Calculated properties

r2SCAN run on BaSr2O3 [P-3m1] finished: vibrational entropy (50 K) = 16.2 J/(mol K), vibrational entropy (100 K) = 56.4 J/(mol K), vibrational entropy (200 K) = 129.6 J/(mol K), vibrational entropy (298 K) = 181.8 J/(mol K), vibrational entropy (600 K) = 281.4 J/(mol K), vibrational entropy (1000 K) = 356.4 J/(mol K)
PBEsol+DMFT run on Y2Ni2Ga [Immm] finished: electronic heat capacity coefficient γ = 8.325 mJ/(mol K²)
PBEsol run on ScAlO3 [R3c] finished: lowest optical phonon at the zone centre (negative if imaginary) = 237.2 cm⁻¹, mean electronic relative permittivity = 4.242, mean linear thermal expansion coefficient at 300 K = 5.603 10⁻⁶/K, mean Grüneisen parameter at 300 K = 1.014, heat capacity at constant pressure at 300 K = 89.15 J/(mol K), entropy at 298.15 K = 68.75 J/(mol K) [experiment: ScAlO3 (Pnma): linear thermal expansion coefficient = 9 10⁻⁶/K (283 to 1373 K, high-temperature X-ray powder diffraction)]
r2SCAN run on Rh3In [I4/mmm] finished: energy above hull = 44 meV/atom, cohesive energy = 4.89 eV/atom, states at Fermi level = 0.79 per eV per atom, unenhanced Sommerfeld coefficient = 7.48 mJ/(mol K²), density = 11.67 g/cm³
PBEsol+DMFT run on NiVO4 [P2/c] finished: electronic heat capacity coefficient γ = 30.672 mJ/(mol K²)
PBEsol+DMFT run on Ru2CoNiAl4 [P4mm] finished: electronic heat capacity coefficient γ = 10.704 mJ/(mol K²)
r²SCAN+U run on rhombohedral LaCrO3 finished: vibrational entropy (50 K) = 6.5 J/(mol K), vibrational entropy (100 K) = 25.5 J/(mol K), vibrational entropy (200 K) = 66.5 J/(mol K), vibrational entropy (298 K) = 102.0 J/(mol K), vibrational entropy (600 K) = 178.0 J/(mol K), vibrational entropy (1000 K) = 239.0 J/(mol K)
r²SCAN+rVV10, harmonic, at constant volume run on SnP3 [R-3m], element: Sn finished: harmonic heat capacity at 298 K by r2SCAN = 88.0 J/(mol K)
r2SCAN run on Y4Sc3 [I4/mmm] finished: energy above hull = 79 meV/atom, cohesive energy = 4.00 eV/atom, states at Fermi level = 1.06 per eV per atom, unenhanced Sommerfeld coefficient = 17.43 mJ/(mol K²), density = 3.90 g/cm³
r2SCAN run on Na2Er2B2TeO10 [P2_1/c] finished: vibrational entropy (50 K) = 20 J/(mol K), vibrational entropy (100 K) = 80 J/(mol K), vibrational entropy (200 K) = 206 J/(mol K), vibrational entropy (298 K) = 313 J/(mol K), vibrational entropy (600 K) = 549 J/(mol K), vibrational entropy (1000 K) = 748 J/(mol K)
r2SCAN run on Mg2Pd3 [C2/m] finished: energy above hull = 0.0 meV/atom, cohesive energy = 3.80 eV/atom, states at Fermi level = 0.26 per eV per atom, unenhanced Sommerfeld coefficient = 3.00 mJ/(mol K²), density = 7.92 g/cm³
r2SCAN run on AgCu2Al [P-6m2] finished: entropy at 298.15 K = 137.24 J/(mol K)
PBEsol+DMFT run on Pd4Se [P-42_1c] finished: electronic heat capacity coefficient γ = 5.810 mJ/(mol K²)
r2SCAN run on PtIn2 with Au on 2 of 7 Pt sites and Sn on 1 of 14 In sites finished: volume change on forming from the elements = -2.42 %, heat of formation = -0.529 eV/atom, energy above competing phases = -0.011 eV/atom
r2SCAN run on Sr2AuSn [P4/mmm] finished: energy above hull = 72 meV/atom, cohesive energy = 3.30 eV/atom, states at Fermi level = 0.42 per eV per atom, unenhanced Sommerfeld coefficient = 4.00 mJ/(mol K²), density = 6.76 g/cm³, formation energy with spin-orbit coupling = -0.731 eV/atom
r²SCAN+U run on Li2VF6 [P4_2/mnm] finished: isochoric heat capacity (50 K) = 23.4 J/(mol K), isochoric heat capacity (100 K) = 75.6 J/(mol K), isochoric heat capacity (200 K) = 147.6 J/(mol K), isochoric heat capacity (298 K) = 180.9 J/(mol K), isochoric heat capacity (600 K) = 211.5 J/(mol K), isochoric heat capacity (1000 K) = 219.6 J/(mol K)
r2SCAN run on W3Mo [P4/mmm] finished: isochoric heat capacity (50 K) = 21.6 J/(mol K), isochoric heat capacity (100 K) = 61.2 J/(mol K), isochoric heat capacity (200 K) = 87.2 J/(mol K), isochoric heat capacity (298 K) = 94.0 J/(mol K), isochoric heat capacity (600 K) = 98.4 J/(mol K), isochoric heat capacity (1000 K) = 99.2 J/(mol K)
r2SCAN run on Ba2Pd5Ag5 [Pmmm] finished: energy above hull = 2 meV/atom, cohesive energy = 3.60 eV/atom, states at Fermi level = 0.22 per eV per atom, unenhanced Sommerfeld coefficient = 6.1 mJ/(mol K²), density = 8.98 g/cm³
r²SCAN+rVV10 run on NiCr2Te6 [P-31m] finished: energy above hull = 39 meV/atom, cohesive energy = 3.35 eV/atom, states at Fermi level = 0.41 per eV per atom, unenhanced Sommerfeld coefficient = 8.64 mJ/(mol K²), density = 6.73 g/cm³, formation energy with spin-orbit coupling = -0.302 eV/atom
r2SCAN run on ThPt2Si2 [P4/nmm] finished: energy above hull = 0.0 meV/atom, cohesive energy = 6.52 eV/atom, states at Fermi level = 0.29 per eV per atom, unenhanced Sommerfeld coefficient = 3.45 mJ/(mol K²), density = 12.56 g/cm³, formation energy with spin-orbit coupling = -1.185 eV/atom
r2SCAN run on Gd2Sc2Ge2O [I4/mmm] finished: energy above hull = 0.0 meV/atom, cohesive energy = 5.47 eV/atom, states at Fermi level = 0.27 per eV per atom, unenhanced Sommerfeld coefficient = 4.55 mJ/(mol K²), density = 6.66 g/cm³
r²SCAN+rVV10 run on KPb2I5 [I4/mcm] finished: vibrational entropy (50 K) = 128.0 J/(mol K), vibrational entropy (100 K) = 245.6 J/(mol K), vibrational entropy (200 K) = 377.6 J/(mol K), vibrational entropy (298 K) = 456.0 J/(mol K), vibrational entropy (600 K) = 595.2 J/(mol K), vibrational entropy (1000 K) = 696.8 J/(mol K)
r2SCAN run on GdThB8 [Cmmm] finished: energy above hull = 2 meV/atom, cohesive energy = 6.60 eV/atom, states at Fermi level = 0.16 per eV per atom, unenhanced Sommerfeld coefficient = 3.8 mJ/(mol K²), density = 7.46 g/cm³, formation energy with spin-orbit coupling = -0.644 eV/atom
r2SCAN run on amorphous Mo51Y20Zr17Al12 (remark: a learned potential made the glass) finished: vibrational entropy at 300 K = 4.26 k_B per atom, zero-point energy = 29.4 meV/atom
r2SCAN run on YGa2Ge2 [P-3m1] finished: energy above hull = 52 meV/atom, cohesive energy = 3.92 eV/atom, states at Fermi level = 0.25 per eV per atom, unenhanced Sommerfeld coefficient = 2.90 mJ/(mol K²), density = 5.90 g/cm³
r²SCAN+rVV10 run on AgPdS4 [C2/m] finished: energy above hull = 133 meV/atom, cohesive energy = 3.40 eV/atom, states at Fermi level = 0.40 per eV per atom, unenhanced Sommerfeld coefficient = 5.64 mJ/(mol K²), density = 4.23 g/cm³
r2SCAN run on SrNi3Zn9 [C2/m] finished: energy above hull = 44 meV/atom, cohesive energy = 2.44 eV/atom, states at Fermi level = 0.38 per eV per atom, unenhanced Sommerfeld coefficient = 11.6 mJ/(mol K²), density = 7.44 g/cm³
r2SCAN run on Ba2CuAu6Ga [R-3m] finished: energy above hull = 47 meV/atom, cohesive energy = 3.67 eV/atom, states at Fermi level = 0.37 per eV per atom, unenhanced Sommerfeld coefficient = 8.7 mJ/(mol K²), density = 10.98 g/cm³, formation energy with spin-orbit coupling = -0.527 eV/atom
r²SCAN+rVV10 run on Zn3In2Te6 [R3] finished: isochoric heat capacity (50 K) = 130 J/(mol K), isochoric heat capacity (100 K) = 213 J/(mol K), isochoric heat capacity (200 K) = 256 J/(mol K), isochoric heat capacity (298 K) = 266 J/(mol K), isochoric heat capacity (600 K) = 272 J/(mol K), isochoric heat capacity (1000 K) = 274 J/(mol K)
r2SCAN run on PtSn4 phase finished: volume change on forming from the elements = -4.62 %, heat of formation = -154.90 kJ/mol, energy above competing phases = -3.75 kJ/mol
r²SCAN+rVV10 run on Y3InTe2 [Immm] finished: energy above hull = 20 meV/atom, cohesive energy = 4.72 eV/atom, states at Fermi level = 0.22 per eV per atom, unenhanced Sommerfeld coefficient = 3.12 mJ/(mol K²), density = 6.02 g/cm³, formation energy with spin-orbit coupling = -1.270 eV/atom
PBEsol run on PtIr [Pmmn] finished: lowest optical phonon at the zone centre (negative if imaginary) = 90.26 cm⁻¹, mean linear thermal expansion coefficient at 300 K = 6.984 10⁻⁶/K, mean Grüneisen parameter at 300 K = 2.475, heat capacity at constant pressure at 300 K = 50.40 J/(mol K), entropy at 298.15 K = 74.98 J/(mol K)